Zr$_2$HfNbSe$_8$ [C2/m, no. 12], biaxially strained by +1% in the (100) plane
functional: r2SCAN+rVV10
lowest q = 0 optical phonon frequency ν$_{opt}$ (minus sign if imaginary): 61.18 cm^-1

Ca$_3$CoMnO$_6$ [C2/c, no. 15]
functional: r2SCAN+U
minimum manganese–oxygen bond distance d$_{min}$: 1.90 Å
minimum cobalt–oxygen bond distance d$_{min}$: 2.11 Å
minimum calcium–oxygen bond distance d$_{min}$: 2.34 Å

CaSiTeO$_6$ [P312, no. 149], at a temperature of 300 K
functional: DFT-r2SCAN
cubic anharmonic force as a percentage of the harmonic force at classical thermal displacements: 11
percent of heat-carrying phonon scattering due to four-phonon processes: 3
coherences' conductivity κ$_C$ as a percentage of total lattice thermal conductivity: 1

3R-AgInO$_2$, ε_[1$\bar{1}$00] = +1.2%, uniaxial
functional: DFT (LDA)
cell volume per atom: 14.4 A^3/atom
experimental value: unstrained AgInO2 (R-3m): volume 14.63 Å³/atom (diffraction)

β-W (110)/hexagonal NbN (10$\bar{1}$0) junction
functional: r2SCAN+rVV10
work of separation (WoS): 4.20 J/m2
shortest interatomic distance across the interface: 1.94 Å
work function of W minus that of NbN: -0.87 eV

BaSrMg$_4$ [F$\bar{4}$3m, no. 216]
functional: DFT-PBEsol
lowest q = 0 optical phonon frequency ν$_{opt}$ (minus sign if imaginary): 91.74 cm^-1
electron-phonon mass enhancement parameter λ: 0.466
average distance an electron travels between collisions at 300 K: 4.595 nm

Rb$_2$PbSnSb$_2$ [P3m1, no. 156]
functional: r2SCAN shifted to the HSE06 gap + SOC
refractive index in the long-wavelength limit: 3.53
clamped-ion dielectric permittivity ε(∞): 12.4
RI at 589 nm: 3.67
long-wavelength Δn: 0.663
589 nm birefringence: 1.063
direct optical absorption onset E$_{onset}$ at 1 μm⁻¹: 0.50 eV

KMgP [P4/nmm, no. 129]
functional: DFT-HSE06
calculated E$_{gap}$: 2.58 eV

NbSnSe$_4$, ultrathin sheet, in-plane strain: +2%, biaxial
functional: WC
N(E) within ~0.2 eV of E$_F$: 0.517 states/eV per atom

Hf$_2$ZrTiN$_4$ [P2/m, no. 10]
functional: DFT-r2SCAN
elastic stiffness constant C$_{46}$: 40.4 GPa

Ca5MgIn6 [Immm]
functional: DFT-r2SCAN
remark: metallic, and in good metals electrons carry most of the heat
bulk-to-shear modulus ratio: 1.87
longitudinal sound velocity: 3.78 km/s
transverse sound velocity: 2.11 km/s
average elastic wave velocity v$_m$: 2.35 km/s
T$_D$: 232 K
minimum phonon thermal conductivity: 0.49 W/m-K

Si$_2$(CN$_2$)N$_2$ [Aea2, no. 41], point defect $\mathrm{Si_{N}}$, on the 8b lattice site at 0.03, 0.09, 0.06
functional: r2SCAN with HSE06 band edges
remark: further charges may be stable
number of unpaired electrons (q = +3): 0.00
number of unpaired electrons (q = +1): 0.00
number of unpaired electrons (q = 0): 1
number of unpaired electrons (q = -1): 0.00

YSF [P63/mmc]
functional: r2SCAN+rVV10
ρ$_{calc}$: 3.96 g/cm³
energy relative to competing phases: 69 meV per atom
E$_{coh}$: 6.10 eV atom⁻¹
experimental value: density 3.97 g/cm³ (hexagonal β, X-ray density)

Li3Nd2YSe6 [C2/m]
functional: DFT-r2SCAN
m$_e$*: 0.45 m₀

monoclinic GaNbSbO5 [C2/c]
functional: r2SCAN+rVV10
cell volume per atom: 12.8 A^3/atom

MnCrS4 [P2/m]
functional: r2SCAN+rVV10
R at λ = 450 nm: 39 %
R at λ = 550 nm: 34 %
R at λ = 633 nm: 32 %
R at λ = 650 nm: 32 %